Computed values

Calculations on rhombohedral sodium lutetium oxide (NaLuO2) (space group R-3m) with DFT (r2SCAN) yield a calculated minimum vertical gap between the valence and conduction bands of 4.42 eV.

Calculations on orthorhombic SiGe3O8 (space group Immm) (-3% equibiaxial strain in (001)) with DFT-PBE yield an orientationally averaged effective hole mass (harmonic average) of 1.302 m₀, an energy difference ΔE with respect to the unstrained lattice of 38.27 meV atom⁻¹ and a half-trace of the in-plane stress tensor (compression negative) of -22.86 GPa.

With hybrid DFT (HSE06), we obtain for monoclinic CaFeO5P (space group C2/c) a largest atom-resolved magnetic moment of 3.85 μ_B, a net magnetization of 0.00 T and a ferromagnetic stabilization energy relative to the lowest competing magnetic order of -149 meV per magnetic atom.

Calculations on orthorhombic CuSi2O5 (space group Ama2) with r2SCAN+D4 (remark: the magnetic order is undecided) yield a largest atom-resolved magnetic moment of 0.70 μ_B, a net magnetization of 0.10 T and a ferromagnetic stabilization energy relative to the lowest competing magnetic order of 0.0 meV per magnetic atom.

With PET-MAD-S 1.6 (machine-learned potential), we obtain for tetragonal zirconium hafnium nitride (ZrHfN2) (space group P4/mmm) a lowest optical phonon frequency at Γ (imaginary shown as negative) of 147.4 cm^-1.

Calculations on Br5Cl (space group C2) with r2SCAN+D4 yield a density ρ of 3.74 g/cm3.

With DFT (r2SCAN), we obtain for cubic uranium neptunium oxide (UNpO6) (space group Fm-3m) a calculated minimum vertical gap between the valence and conduction bands of 1.76 eV.

With PBEsol on HSE06 bands + SOC, we obtain for B1 SrS (at 2 GPa) an isotropic average of the electron mobility at T = 300 K of 63.99 cm² V⁻¹ s⁻¹.

With DFT-PBE, we obtain for L12 Ag3Mg (space group Pm-3m) (-1.6% equibiaxial strain in (001)) an average DOS within approximately ±0.2 eV of the Fermi level of 0.282 states/eV per atom, an average Fermi velocity of 12.22 10⁵ m/s and a half-trace of the in-plane stress tensor (compression negative) of -0.939 GPa.

With hybrid DFT (HSE06), we obtain for rhombohedral lead magnesium tungsten oxide (Pb2MgWO6) (space group R3) a calculated minimum vertical gap between the valence and conduction bands of 4.07 eV.

Calculations on hexagonal YSeH (space group P-6m2) (+2.4% [11-20] uniaxial strain) with optB86b-vdW yield an energy difference ΔE with respect to the unstrained lattice of 4.397 meV atom⁻¹ and a uniaxial stress (tension positive) of 3.585 GPa.

Calculations on monoclinic Ta3TeSe5 (space group Cm) with r2SCAN+rVV10 yield a largest principal plasma frequency of 3.13 eV and a plasma frequency averaged over directions in the layer plane of 2.37 eV.

With an optimally tuned hybrid with spin-orbit coupling, we obtain for orthorhombic rubidium gallium tin telluride (RbGaSnTe4) (space group I222) a calculated band-gap energy of 1.4 eV.

As measured, YRu2Si2 (I4/mmm) has a = 4.158, c = 9.546 Å (ThCr2Si2-type body-centered tetragonal, quoted experimental structure). With DFT-PBEsol, we obtain for tetragonal yttrium ruthenium silicide (YRu2Si2) (space group I4/mmm) a unit-cell parameter a of 4.137 Å, a c lattice constant of 9.502 Å, a density ρ of 7.092 g/cm3 and a mean nearest-neighbor separation of 2.514 Å.

With PBE+U, we obtain for ZnFeO2 (space group Pna21) a formation energy per atom of -1.6 eV/atom.

Calculations on orthorhombic Ac2GeTe7 (space group Cmm2) (wavelength: 633, thickness: 10) with r2SCAN, from the optical spectrum yield a plasma frequency ω_p of the free electrons of 4.80 eV.